DFT results

| Crystal | Symmetry | System | Functional | Remark | Result | expt. |
|---|---|---|---|---|---|---|
| Ir4Mg8B | Fd-3m, No. 227 | - | r2SCAN | - | number of electrons in occupied 5d states per Ir atom 8.6; DOS-weighted average of E − E_F over occupied Ir 5d states -2.42 eV; number of electrons in occupied 2p states per B atom 2.6; DOS-weighted average of E − E_F over occupied B 2p states -5.30 eV | - |
| Sb/AlGaAs2(001) metal-semiconductor junction | - | - | r2SCAN | - | specific interface energy γ_i 0.701 J/m² | - |
| Ca2Pt7GaAs3 | I-4m2 | - | r2SCAN | - | ε″ (interband, 3 eV) 12; ε″ (interband, 5 eV) 7.3 | - |
| ScGe2SbTe5 | Cm, No. 8 | - | HLE17 | doubtful | computed smallest valence-to-conduction band gap at the same k-point 0.628 eV | - |
| Ti7SiN8 | Fm-3m, No. 225 | - | r2SCAN | - | first-neighbor distance r(Si–N) 1.94 Å; first-neighbor distance r(Ti–N) 2.10 Å | - |
| RhGaF6 | R-3, No. 148 | - | r2SCAN | - | electron Fröhlich coupling constant 4.07; electron polaron binding energy 267 meV; electron polaron mass 7.9 m0; hole Fröhlich coupling constant 6.44; average LO phonon energy 62 meV | - |
| Al6PtSi2 | P-62m, No. 189 | - | r2SCAN | - | unscreened Drude plasma energy 5.51 eV; lowest unscreened intraband plasma energy over electric-field directions 4.42 eV; lowest plasmon energy 17.77 eV; solar absorptance of an opaque sample 33 %; light transmittance τ_v of a 10 nm layer 7 %; bandwidth of hyperbolic dispersion 0.00 eV | - |
| BaTa2O6 | P4/mmm | - | r²SCAN shifted to the HSE06 gap | - | optical absorption edge at 1 μm⁻¹ (direct transitions only) 4.06 eV; computed excess of the optical onset over the energy gap 0.41 eV; optical absorption edge at 10 μm⁻¹ (direct transitions only) 4.74 eV; direct optical absorption coefficient α at λ = 589 nm 0.00 per μm; ideal PCE at 0.5 μm absorber thickness (direct transitions only) 0.0 % | - |
| DyLiO2 | Pnma, No. 62 | conduction electrons | HSE06 | - | (PF/τ)_max (300 K) 8.4 ×10¹⁰ W/(m K² s); (PF/τ)_max (600 K) 22 ×10¹⁰ W/(m K² s); (PF/τ)_max (900 K) 40 ×10¹⁰ W/(m K² s) | - |
| Th2O9P2 | Cmce, No. 64 | - | r²SCAN shifted to the HSE06 gap | - | long-wavelength limit of the optical refractive index n_∞ 1.67; ε_∞ 2.78; real refractive index (589 nm) 1.68; Δn (long-wavelength limit) 0.070; birefringence Δn at 589 nm 0.074; ν_d 58 | - |
| Cr3Zn2O8 | P63mc, No. 186 | - | r²SCAN+U | - | E_hull 71 meV atom⁻¹; volumetric mass density 5.10 g/cm3 | - |
| AlGa2Ti4Ge5 | I-4m2, No. 119 | - | r2SCAN | - | formation energy -0.45 eV/atom | - |
| ScLa2K3Se6 | C2/m, No. 12 | - | r²SCAN with spin–orbit coupling | - | valence-band spin splitting 0.00 meV; valence-band spin-splitting constant 0.00 eV Å; energy separation of the spin-split conduction bands 0.00 meV; linear spin-splitting coefficient of the conduction band 0.00 eV Å | - |
| amorphous Si0.36Al0.35Ti0.22P0.07O1.86 | - | - | r²SCAN+rVV10 | a learned potential made the glass | isochoric specific heat capacity from harmonic phonons at 100 K 0.256 J g⁻¹ K⁻¹; isochoric specific heat capacity from harmonic phonons at 150 K 0.410 J g⁻¹ K⁻¹; isochoric specific heat capacity from harmonic phonons at 200 K 0.538 J g⁻¹ K⁻¹; isochoric specific heat capacity from harmonic phonons at 250 K 0.644 J g⁻¹ K⁻¹; isochoric specific heat capacity from harmonic phonons at room temperature 0.729 J g⁻¹ K⁻¹; isochoric specific heat capacity from harmonic phonons at 400 K 0.854 J g⁻¹ K⁻¹ | - |
| skutterudite IrP3 | Im-3, No. 204 | P-site C, optimal growth conditions for forming the defect | r²SCAN with HSE06 band edges | - | E_form (E_F at midgap) 2.27 eV | - |
| VLiO3 | P21/c, No. 14 | - | DD-RSH-CAM | - | computed energy band gap 6.57 eV | VLiO3 (C2/c): band gap = 3.1 eV (powder, 295 K, diffuse reflectance) |